At the r²SCAN+rVV10 with independent particles and HSE06's gap, at long wavelengths level, BaGe2Se5 (space group Fd-3m) shows a long-wave birefringence by independent particles of 0.000.

At the anisotropic Eliashberg theory in PBEsol level, NaAgIn4Bi (space group P4/mmm) shows a superconducting temperature by anisotropic Eliashberg theory of 3.3 K.

According to DFT-r2SCAN, ReOs (space group Pnma) has a reflectance at 58.4 nm by TDDFT of 45.6 %, a reflectance at 30.4 nm by TDDFT of 0.82 %, a depth of absorption at 58.4 nm by TDDFT of 3.7 nm and a depth of absorption at 30.4 nm by TDDFT of 27.3 nm.

At the DFT-PBEsol level, breithauptite (nickel antimonide) (under uniaxial strain of +3% in the [0001] direction) (remark: without LO-TO splitting) shows a top optical phonon of 234 cm-1.

According to DFT-PBEsol, α-boron (space group R-3m) has an elastic constant C33 of 611.5 GPa, an elastic constant C44 of 205.8 GPa, a Poisson's ratio (Hill average) of 0.144, a longitudinal speed of sound in a polycrystal of 13.99 km/s, a transverse speed of sound in a polycrystal of 9.022 km/s and an elastic Debye temperature of 1530 K. When B (phase not stated) is measured, the Poisson's ratio is 0.2, the longitudinal speed of sound is 14.2 km/s (ceramic, ultrasonic velocity), the transverse speed of sound is 9 km/s and the Debye temperature is 1250 K.

According to DFT-r2SCAN, HfRuBe2 (space group Cmcm) has a density of 9.63 g/cm³, a cohesive energy of 5.35 eV/atom and a states at Fermi level of 0.439 per eV per atom.

According to DFT-HSE06, ilmenite-type CuVO3 (space group R-3) has a calculated least direct gap of 1.48 eV.

At the DFT-r2SCAN level, ZrPdSb (space group Pnma) shows an energy of formation of -0.80 eV/atom.

According to r²SCAN+rVV10, lithium phosphate monobasic (space group C2) has an energy of formation of -1.95 eV/atom. Measurements on LiH2PO4 (Pna21) find a formation enthalpy of -1586.6 kJ/mol, or -2.0555 eV/atom (298 K).

At the HSEsol level, Cs2PdBr2Cl3 (space group I4/mmm) shows a calculated band gap of 1.20 eV.

At the DFT-PBE level, defect chalcopyrite zinc gallium selenide shows a hole mass (harmonic mean over directions) of 0.301 m_e.

According to DFT-r2SCAN, Na7Pd2As (space group C2/m) has an energy of formation of -0.17 eV/atom.

According to DFT-r2SCAN, Ru2B3 (space group P6_3/mmc) has a density of 8.33 g/cm³, an energy above competing phases of -27 meV/atom, a cohesive energy of 6.59 eV/atom and a states at Fermi level of 0.19 per eV per atom. Experiment gives Ru2B3 (P63/mmc) a density of 8.32 g/cm³ (hexagonal, theoretical density from lattice).

According to r²SCAN fit to orders, Monte Carlo, ZnMnCrO4 (space group C2/c) (transition: Néel) has a Néel temperature by the fit to orders of 138 K.

According to PBEsol, at 300 K with vibrations, Re3C (space group P6_3/mmc) has a volume at 300 K with vibrations by PBEsol of 12.37 Å³ per atom.

According to DFT-PBEsol, hexagonal sodium antimonide (space group P6_3/mmc) ((0001)-plane biaxial strain: +2%) (remark: without LO-TO splitting) has a top optical phonon of 203 cm-1.

At the DFT-r2SCAN level, Sr2N (space group R-3m) shows a phonon-limited resistivity at 300 K of 8.5 μΩ cm.

According to MACE-MPA-0 (machine-learned potential), HfSiC2 (space group R3m) ((0001)-plane biaxial strain: -1.2%) has an energy relative to the unstrained cell of 3.055 meV/atom and a mean in-plane stress, positive in tension of -3.102 GPa.

At the DFT-r2SCAN level, CaAu (space group Pm-3m) shows a share of sunlight that a flat surface absorbs of 30 %, a plasmonic quality −ε1/ε2 at 633 nm of 1.06, a reflectance at 633 nm of 59 %, a transmittance of daylight through a film 10 nm thick of 57 %, a contrast of the reflectance between polarisations at 633 nm of 0 points and a ratio of the second-greatest to the greatest of the three principal plasma energies of 1.

According to DFT-PBEsol, P at the C position (PC) in Hf2CN (space group R-3m) (1 out of 7) has a lattice constant a of 3.254 Å, a lattice constant c of 15.90 Å, a mean distance from the doped site to its 6 nearest neighbours of 2.434 Å and a change in volume per atom of 3.071 %.

According to r²SCAN+rVV10, KSnCl3 (space group P-31m) has a volume of 34.3 Å³/atom.

According to DFT-HSE06, LiF (space group P42/mnm) has a calculated band gap of 9.84 eV. Experiment gives LiF (Fm-3m) a band gap of 13.6 eV (direct).

At the DFT-PBEsol level, TiTaCN (space group P4/mmm) shows a density of 10.35 g/cm³, a mean distance to the nearest neighbour of 2.159 Å, a lattice constant a of 3.078 Å, a lattice constant c of 4.317 Å and a mean distance from the Ti site to its 6 nearest neighbours of 2.171 Å.

According to DFT-PBEsol, macedonite (lead titanium oxide) (under 5 GPa) has a volume of 11.9 Å³/atom. In the lab, PbTiO3 (P4mm) at ambient pressure shows a volume of 12.68 Å³/atom (298 K, diffraction).

According to DD-r²SCANH with spin-orbit coupling, TlBrO3 (space group R3m) has an excess of the least direct gap over the band gap by DD-r2SCANH of 0.43 eV.

At the DFT-PBE level, indium sesquioxide (space group Pbcn) ((001)-plane biaxial strain: +1.5%) shows a mean electron mass of 0.11 m_e. When unstrained In2O3 (Ia-3) is measured, the electron mass is 0.3 m_e (density-of-states).

According to DFT-HSE06, K2PdBr2Cl2 (space group C2) has a calculated band gap of 3.00 eV.

At the r²SCAN+rVV10 level, Lu2SbO2 (space group I4/mmm) shows an energy of formation of -2.95 eV/atom.

According to DFT-PBE, B4PN3 (space group Cm) (remark: doubtful: it includes the strain energy of another functional's geometry) has an energy of formation of -0.53 eV/atom.

At the r²SCAN level, BP grown in a hydrogen ambient (10^−1 bar, 1100 °C, anion share 1) with Si at a doping level of 10^18.54 cm⁻³ and given a post-growth anneal at 700 °C (remark: in holes, at the solubility limit) shows a log10 of the doping limit per cm³ of 0.1630.

At the DFT-PBEsol level, zinc-blende AlAs (space group F-43m) (-3% uniaxial strain along [110]) shows a density of 3.752 g/cm³, a mean distance to the nearest neighbour of 2.439 Å, a shortest distance from As to its first shell of neighbours of 2.439 Å, a longest distance from As to its first shell of neighbours of 2.457 Å and a mean transverse strain of 0.755 %. As measured, unstrained AlAs (F-43m) has a density of 3.79 g/cm³ (298 K).

At the DFT-PBEsol level, Yb2TlGe2 (space group P4/mbm) shows a mean linear thermal expansion at 300 K in the full quasi-harmonic approximation by PBEsol of 21.6 10⁻⁶/K, a share of the other modes' expansion at 300 K that stiffening modes cancel, by PBEsol of 5 % and a product of the bulk modulus at 0 K and the squared mean linear expansion at 300 K by PBEsol of 19.0 J/(m³ K²).